Computed values

Calculations on RhAl [R-3m] with DFT-PBEsol yield a bulk modulus of 213 GPa. With DFT-PBEsol, we obtain for TlBiS2 [R-3m] (at 2 GPa) a bulk modulus of 57 GPa. In experiments on TlBiS2 (R-3m), the bulk modulus is 37.65 GPa (powder, equation of state under pressure). With DFT-PBEsol, we obtain for PdHg2 [P4/mmm] a bulk modulus of 88 GPa. Calculations on Rh3Sn [I4/mmm] with DFT-r2SCAN yield a bulk modulus of 225 GPa. With DFT-PBEsol, we obtain for hexagonal TaB2 a bulk modulus of 319 GPa. Experimentally, it has a bulk modulus of 336.3 GPa (AlB2-type hexagonal, powder, equation of state from high-pressure X-ray diffraction). Calculations on Na2Bi2Sc3F17 [P-1] (no spin) with r2SCAN+rVV10 yield a bulk modulus of 33 GPa. Calculations on ordered Cs0.75Li0.25F [Pm-3m] with PET-OMAD-S (machine-learned potential) yield a bulk modulus of 26 GPa. Calculations on B1 RbCl (at 2 GPa) with DFT-PBEsol yield a bulk modulus of 26 GPa. In the lab, RbCl (NaCl structure, Fm-3m) at ambient pressure shows a bulk modulus of 16.21 GPa (298 K, from single-crystal elastic constants). Calculations on Pt4Al [I4/m] with DFT-PBE yield a bulk modulus of 223 GPa. With DFT-r2SCAN, we obtain for BaCa2MgSi2O8 [P-3] a bulk modulus of 114 GPa. With DFT-r2SCAN, we obtain for Th2RuC2 [I4/mmm] a bulk modulus of 137 GPa. With DFT-PBEsol, we obtain for MgGeN2 [R-3m] (-0.8% uniaxial strain along [0001]) a bulk modulus of 203 GPa. Calculations on B2 ScRh with DFT-PBEsol yield a bulk modulus of 154 GPa. Calculations on HfWN [P3m1] with DFT-r2SCAN yield a bulk modulus of 262 GPa. Calculations on NbMo3 [P2/m] with SevenNet-l3i5 (machine-learned potential) yield a bulk modulus of 248 GPa. With PET-OMAD-S (machine-learned potential), we obtain for wurtzite BP [P63mc] a bulk modulus of 162 GPa. In experiments on BP (F-43m), the bulk modulus is 172 GPa. With DFT-r2SCAN, we obtain for ThCr2Si2-type SrCo2Si2 [I4/mmm] (no spin) a bulk modulus of 82 GPa. Calculations on NiBe2 [Fd-3m] with DFT-r2SCAN yield a bulk modulus of 171 GPa. Calculations on Pt6Al3Si [Pmn21] (no spin) with DFT-PBE yield a bulk modulus of 167 GPa. With DFT-r2SCAN, we obtain for FeCo2NiB4 [Pmm2] a bulk modulus of 295 GPa. Calculations on Ga3P2N [P3m1] with PET-OMAD-S (machine-learned potential) yield a bulk modulus of 96 GPa. Calculations on SrAu2Se4 [I41/a] with SevenNet-0 (machine-learned potential) yield a bulk modulus of 37 GPa. Calculations on vacancy-ordered double perovskite Rb2WCl6 with DFT-PBEsol yield a bulk modulus of 15 GPa. With DFT-PBEsol, we obtain for beta-SiC (+1.5% biaxial strain in the (110) plane) a bulk modulus of 200 GPa. In the lab, unstrained SiC (3C, F-43m) shows a bulk modulus of 227 GPa (Raman).